Within r²SCAN with HSE06 band edges, F replacing S ($\mathrm{F_{S}}$) in CuGePS (#160) (under the most favorable growth conditions for the defect) is found to have a formation energy with Fermi level in mid gap of 1.01 eV.

hexagonal CdSe (10$\bar{1}$0) grown on KErTe$_2$ (11$\bar{2}$0), lattice match 2 was studied in r²SCAN+rVV10, where its work of separation equals 0.528 J/m², its shortest distance across equals 2.76 Å and its interface dipole equals 0.448 eV.

Within r²SCAN+U, RbV$_2$WO$_8$ (rubidium vanadium tungsten oxide) (#12) is found to have a states at the Fermi level per eV per atom of its element (V 3d) of 0.16, a states at the Fermi level per eV per atom of its element (W 5d) of 0.35 and a states at the Fermi level per eV per atom of its element (O 2p) of 0.028.

Within r²SCAN+rVV10, BiScSe$_3$ (bismuth scandium selenide) (#11) (for T = 300 K) is found to have a median speed (heat carriers along the best direction) of 1.3 km/s and a median lifetime (heat carriers along the best direction) of 10 ps.

Mg$_2$CaAsN (#123) was studied in r²SCAN, where its bulk over shear modulus equals 1.19, its longitudinal sound speed equals 7.12 km/s, its transverse sound speed equals 4.49 km/s, its mean sound speed equals 4.94 km/s, its Debye temperature equals 571 K and its minimum lattice thermal conductivity equals 1.4 W/(m K).

AgAsSe (#62) was studied in r²SCAN+rVV10, where its sunlight absorbed by an opaque piece equals 66 %, its daylight through a 10 nm film equals 42 %, its width of hyperbolic range equals 0.01 eV and its mean interband ε2 from 800 to 2500 nm equals 4.8.

K2HgSnO4 (C2) was studied in r²SCAN shifted to the HSE06 gap, where its onset of direct absorption at 1 per μm equals 3.33 eV, its calculated onset above band gap equals 0.61 eV, its onset of direct absorption at 10 per μm equals 4.02 eV, its direct absorption at 589 nm equals 0.00 per μm and its efficiency of an ideal solar cell 0.5 μm thick by direct absorption equals 1.6 %.

Within r²SCAN, MgGa2S4 (C2/c) is found to have a volume of 21 Å³ per atom. In the lab, it shows a volume of 20.81 Å³/atom (diffraction).

Zn$_2$As$_2$O$_7$ (zinc pyroarsenate) (#12) was studied in r²SCAN, where its elastic constant (C11) equals 164 GPa, its elastic constant (C12) equals 89.1 GPa, its elastic constant (C13) equals 99.2 GPa, its elastic constant (C22) equals 183 GPa, its elastic constant (C23) equals 118 GPa and its elastic constant (C33) equals 221 GPa.

Within HSE06+D3(BJ), VWMo2S6Se2 (P1) is found to have a density of states within about 0.4 eV of the Fermi level of 0.243 states/eV per atom and an energy of mixing from WMoS3Se and VMoS3Se in the Cm structure of 2.262 meV/atom.

Within r²SCANh, Mg$_{14}$CuBS$_{16}$ (#8) is found to have a density of 2.24 g/cm³ and an energy above competing phases of 76 meV/atom.

Within r²SCAN+rVV10, HfSnS3 (Pnma) is found to have a mean on site force constant (Hf) of 177 N/m, a mean on site force constant (Sn) of 86 N/m and a mean on site force constant (S) of 125 N/m.